In the lab, SbSeI (Pnma) shows a formation enthalpy of -77.31 kJ/mol (powder, 298 K, electromotive force). When SbSeI (antimony selenoiodide) in Pnma, #62 is calculated with vdW-DF3-opt2, the enthalpy of formation is -0.32 eV/atom. We ran LDA on NiSiP2 in P3m1, #156 (remark: doubtful: it includes the strain energy of another functional's geometry) and found that its enthalpy of formation is -0.27 eV/atom. We ran r2SCAN on YAg3PdO4 in C2/m, #12 and found that its enthalpy of formation is -1.23 eV/atom. When YTi2N3 in I4/mmm is calculated with rev-vdW-DF2, the enthalpy of formation is -1.74 eV/atom. We ran r²SCAN+U+rVV10 on Cs3ScI6 in P21/c (no spin) and found that its enthalpy of formation is -1.64 eV/atom. When Nb2RhAu2 in Immm, #71 is calculated with r²SCAN+SOC (remark: doubtful: it includes the strain energy of another functional's geometry), the enthalpy of formation is -0.29 eV/atom. We ran r²SCAN+rVV10 on KGdGeS4 in P21, #4 and found that its enthalpy of formation is -1.46 eV/atom. We ran r2SCAN on Sr3Ga3Al8 in Immm, #71 and found that its enthalpy of formation is -0.23 eV/atom. In the lab, KFeO2 (Pbca) shows a formation enthalpy of -691 kJ/mol (298 K, thermochemical tables). When KFeO2 in P31c is calculated with r2SCAN, the enthalpy of formation is -1.75 eV/atom. When Cs3MnH6 in Fm-3m, #225 is calculated with r2SCAN, the enthalpy of formation is -0.19 eV/atom. We ran r2SCAN on Sc4RhPt5 in C2/m, #12 and found that its enthalpy of formation is -1.19 eV/atom. We ran r2SCAN on RhPdGa2 in P4/mmm and found that its enthalpy of formation is -0.63 eV/atom. When CePuCl6 in P-6 is calculated with r²SCAN+U, the enthalpy of formation is -2.59 eV/atom. When YAu4Li2 in I4/mmm, #139 is calculated with PET-OMAD-S (machine-learned potential), the enthalpy of formation is -0.65 eV/atom. When RuIrO5 in P21/c, #14 is calculated with r²SCAN+rVV10, the enthalpy of formation is -0.94 eV/atom. We ran r2SCAN on CaGa2Bi in P4/mmm and found that its enthalpy of formation is -0.32 eV/atom.